NaN3 in R-3m by DFT (PBEsol) => orientationally averaged electronic relative permittivity εr,∞ 2.354, long-wavelength refractive index n∞ averaged over polarisation directions 1.534, refractive index difference ne − no 0.431 [experimental value: electronic permittivity 2.2, refractive index 1.52 (along c), size of the birefringence 0.36 (at 589 nm)]
Ta3NbRu4Sb4 in P-43m by DFT (PBEsol) (remark: doubtful) => orientationally averaged electronic relative permittivity εr,∞ 20.20, long-wavelength refractive index n∞ averaged over polarisation directions 4.494
cubic Na8 O3 S1 in Pm-3m, No. 221 by DFT (PBEsol) => orientationally averaged electronic relative permittivity εr,∞ 3.454, long-wavelength refractive index n∞ averaged over polarisation directions 1.859, refractive index difference ne − no 0.000
cubic Cl1 H3 Li4 in Pm-3m, No. 221 by DFT (PBEsol) => orientationally averaged electronic relative permittivity εr,∞ 3.759, long-wavelength refractive index n∞ averaged over polarisation directions 1.939, refractive index difference ne − no 0.000
orthorhombic O3 Sr1 Ti1 in Amm2, No. 38, pressure: 3 GPa by DFT (PBEsol) => orientationally averaged electronic relative permittivity εr,∞ 6.328, long-wavelength refractive index n∞ averaged over polarisation directions 2.516 [experimental value: O3 Sr1 Ti1 (Pm-3m) at ambient pressure: refractive index 2.409 (single crystal, at 589 nm, Verneuil boule); O3 Sr1 Ti1 (cubic perovskite, Pm-3m) at ambient pressure: electronic permittivity 5.1 (single crystal, ellipsometry)]
Cs2SnBr2Cl4 in I4/mmm by DFT (PBEsol) => orientationally averaged electronic relative permittivity εr,∞ 3.174, long-wavelength refractive index n∞ averaged over polarisation directions 1.782
trigonal Cu2 In1 O4 Sc1 in P-3m1, No. 164 by DFT (PBE) (remark: doubtful) => orientationally averaged electronic relative permittivity εr,∞ 5.656, long-wavelength refractive index n∞ averaged over polarisation directions 2.378
trigonal Al1 Ga1 In1 N3 in P3m1, No. 156 by DFT (PBEsol) (remark: doubtful) => orientationally averaged electronic relative permittivity εr,∞ 6.709, long-wavelength refractive index n∞ averaged over polarisation directions 2.590
NaBiTi2O6 in C2/m by DFT (PBE) => orientationally averaged electronic relative permittivity εr,∞ 4.550, long-wavelength refractive index n∞ averaged over polarisation directions 2.133 [experimental value: Na0.5Bi0.5TiO3 (alloy, R3c): refractive index 2.346 (film, at 2066 nm, ellipsometry)]
wurtzite AlSb, under biaxial strain of -1% in the (10-10) plane by DFT (PBE) (remark: doubtful) => orientationally averaged electronic relative permittivity εr,∞ 11.65 [experimental value: unstrained AlSb (F-43m): electronic permittivity 10.24]
orthorhombic O5 Ta2 in Cmmm, No. 65, -3% uniaxial deformation along [100] by DFT (PBE) => orientationally averaged electronic relative permittivity εr,∞ 5.415, long-wavelength refractive index n∞ averaged over polarisation directions 2.327 [experimental value: unstrained O5 Ta2 (phase not stated): electronic permittivity 4.84 (from refractive index squared), refractive index 2.24 (single crystal, at 514.5 nm)]
rhombohedral Ag2 Nb1 O6 Ta1 in R-3, No. 148 by DFT (PBEsol) => orientationally averaged electronic relative permittivity εr,∞ 7.727, long-wavelength refractive index n∞ averaged over polarisation directions 2.780
cubic Ag3 Br4 Rb1 in Pm-3m, No. 221 by DFT (PBEsol) => orientationally averaged electronic relative permittivity εr,∞ 5.331, long-wavelength refractive index n∞ averaged over polarisation directions 2.309, refractive index difference ne − no 0.000
cubic Cl1 Cs4 I3 in Im-3m, No. 229 by DFT (PBEsol) => orientationally averaged electronic relative permittivity εr,∞ 3.341, long-wavelength refractive index n∞ averaged over polarisation directions 1.828, refractive index difference ne − no 0.000
cubic BAs in F-43m, No. 216 by DFT (PBEsol) => orientationally averaged electronic relative permittivity εr,∞ 9.796, long-wavelength refractive index n∞ averaged over polarisation directions 3.130, refractive index difference ne − no 0.000 [experimental value: refractive index 3.04 (at 908 nm, Fabry-Perot interference)]
orthorhombic Ag2 O3 Si1 in Cmcm, No. 63 by DFT (PBEsol) (remark: doubtful) => orientationally averaged electronic relative permittivity εr,∞ 4.588, long-wavelength refractive index n∞ averaged over polarisation directions 2.142